LiBiO2 (C2/c)
functional: DFT-r2SCAN
heat of formation: -1.55 eV per atom

LiSb3O4I2 (P1, #1)
functional: DFT-HSE06
calculated direct band gap: 3.00 eV

antifluorite Li2S (Fm-3m)
functional: DFT-PBE
mh* (harmonic average over directions): 0.722 m_e

PbAg2S2 (P-3m1)
functional: vdW-DF-C09
bulk modulus: 73 GPa

ZrTiN2 (P-6m2, #187)
functional: DFT-r2SCAN
ab-plane electron-phonon resistivity at 300 K: 31.05 μΩ-cm
ρph(300 K) along c: 12.23 μΩ-cm
electron-phonon interaction constant lambda: 0.386
mean free path of electrons at 300 K: 7.886 nm

ZrMoSi2 (R-3m), on the lattice of ZrTaSi2
functional: DFT-PBEsol
ΘD (elastic): 350.6 K

InAlS3 (R3c, #161)
functional: DFT-PBEsol
ΘD (elastic): 384.5 K

Mg5CdS6 (P31m, #157)
functional: r²SCANh
calculated direct band gap: 4.22 eV
crystallographic density Dx: 2.56 g/cm^3
E_hull (compound itself excluded from the hull): 20 meV atom⁻¹

cubic perovskite CsHgCl3
functional: DFT-r2SCAN
remark: doubtful: so small a gap may close between the k-points
calculated VBM–CBM gap: 0.08 eV

AlB3N4 (P-4m2, #115)
functional: MACE-MPA-0 (machine-learned potential)
volume: 7.0 Å³ per atom

yttrium arsenate (I41/amd, #141), lattice fixed to that of YPO4
functional: mBJ
calculated direct gap Eg,dir: 6.475 eV

BiThO3(IO3) (Pc, #7)
functional: r²SCAN+D4
total magnetic moment per atom: 0.00 μB per atom

BeTe (F-43m), -0.5% uniaxial strain along [111]
functional: DFT-PBEsol
mh* (harmonic average over directions): 0.277 m_e
isotropic shear modulus μ (Hill approximation): 41.51 GPa
polycrystalline Young's modulus (Hill): 101.8 GPa
E_strain: 0.250 meV atom⁻¹
applied uniaxial stress (σ > 0 for tension): -0.593 GPa

Ca2Pd2CuGe3 (Amm2)
functional: DFT-r2SCAN
crystallographic density Dx: 6.16 g/cm^3
E_hull (compound itself excluded from the hull): 39 meV atom⁻¹
cohesion energy: 4.13 eV per atom
electronic density of states at the Fermi level N(EF): 0.49 per eV per atom

PrCoGe(001) (P4/nmm, #129)
functional: DFT-r2SCAN
surface energy σ: 0.51 J/m2

BeSiO3 (Pbcm)
functional: DFT-r2SCAN
volume: 10.5 Å³ per atom

K2NaSb (F-43m, #216), element: Na
functional: PBEsol, harmonic
lowest non-acoustic phonon frequency at Γ using the PBEsol functional (negative values denote imaginary modes): 77 cm^-1
PBEsol maximum zone-center phonon frequency without the nonanalytic term: 133 cm^-1
lowest phonon frequency at cell-doubling q-points (PBEsol, negative if imaginary): 34 cm^-1
most negative imaginary-mode wavenumber calculated with the PBEsol functional (0 if none): 0 cm^-1
maximum phonon frequency (PBEsol): 164 cm^-1
⟨ωph⟩ from PBEsol: 96 cm^-1

LiCdSb (F-43m)
functional: DFT-r2SCAN
crystallographic density Dx: 5.36 g/cm^3
E_hull (compound itself excluded from the hull): -52 meV atom⁻¹
cohesion energy: 2.21 eV per atom

thallium perrhenate (Pnma, #62)
functional: r²SCAN, of the electrons alone, at long wavelengths
index of refraction: 1.845
optical anisotropy Δn: 0.032

NaTl2ScF6 (Fm-3m, #225)
functional: DFT-HSE06
calculated VBM–CBM gap: 5.72 eV

Mg5PdAl3 (P-62m, #189)
functional: DFT-r2SCAN
energy width of the hyperbolic regime: 0.00 eV
C*: 1
CIE 1976 lightness (L*): 92
CIE a*: 1
b*: 0.00
minimum ħω_p over polarizations: 5.58 eV

Na3SbSeS3 (R3m), -0.75% biaxial strain in the (0001) plane
functional: DFT-r2SCAN
calculated VBM–CBM gap: 2.15 eV

CaCN2 (R-3m), +0.75% biaxial strain in the (0001) plane
functional: PET-MAD-S 1.6 (machine-learned potential)
frequency of the lowest Γ-point optical mode (negative values denote imaginary frequencies): 243.6 cm^-1

cesium tetrathiotungstate (Pm, #6)
functional: r²SCAN+rVV10
volume: 33.6 Å³ per atom
experiment: Cs2WS4 (Pnma): volume = 33.20 Å³/atom (170 K, diffraction)

BiSbSeTe2 (P2/m), sheet, 2 layers
functional: r²SCAN+D3(BJ)
energy of cleavage: 0.32 J/m2

wurtzite silicon carbide
functional: DFT-PBEsol
frequency of the lowest Γ-point optical mode (negative values denote imaginary frequencies): 253.4 cm^-1
mean phonon thermal conductivity κph at a temperature of 300 K: 478.4 W/(m K)
lattice contribution to the thermal conductivity normal to the c axis at 300 K: 499.2 W/(m K)
lattice contribution to the c-axis thermal conductivity at 300 K: 436.6 W/(m K)
average κL at 300 K (isotopically pure): 542.3 W/(m K)
experiment: SiC (4H, P63mc): thermal conductivity = 345 W/(m K) (single crystal, along c, 300 K, semi-insulating); SiC (phase not stated): thermal conductivity = 5 W/(cm K), or 500 W/(m K) (approximate); SiC (α, P63mc): thermal conductivity = 490 W/(m K) (in the basal plane)

4H-tin disulfide, freestanding sheet, N = 3 layers
functional: PBE+D3(BJ)
energy of cleavage: 0.33 J/m2

Na3Bi5In4O18 (P3, #143), temperature: 300
functional: Boltzmann equation in PET-MAD, on a structure that the potential relaxed and DFT didn't
mean lattice thermal conductivity κL at 300 K (BTE, machine learning potential): 0.99 W/(m K)
lattice thermal conductivity along the most conductive direction at 300 K from the Boltzmann transport equation with a machine-learned potential: 1.07 W/(m K)
lattice thermal conductivity along the least conductive direction at 300 K (BTE, machine-learned potential): 0.83 W/(m K)
max-to-min anisotropy ratio of the phonon thermal conductivity at 300 K from BTE calculations with a machine-learned force field: 1.29
direction-averaged LTC in the isotopically pure limit at 300 K (MLP-based phonon BTE): 0.99 W/(m K)
mean relative phonon linewidth at 300 K (BTE, machine-learning potential): 6.4 %

CrReO6 (P1, #1)
functional: DFT-r2SCAN
crystallographic density Dx: 5.26 g/cm^3
cohesion energy: 5.17 eV per atom

Ti2TaRu3 (P4/mmm, #123)
functional: vdW-DF-cx
remark: doubtful
mean density of states in a window of roughly ±0.2 eV centred on EF: 0.548 states/eV per atom

TiPt2Al (P4mm, #99)
functional: DFT-PBEsol
volume: 15.4 Å³ per atom

Ba2BiO3I (P4/nmm, #129)
functional: DFT-HSE06
calculated VBM–CBM gap: 1.86 eV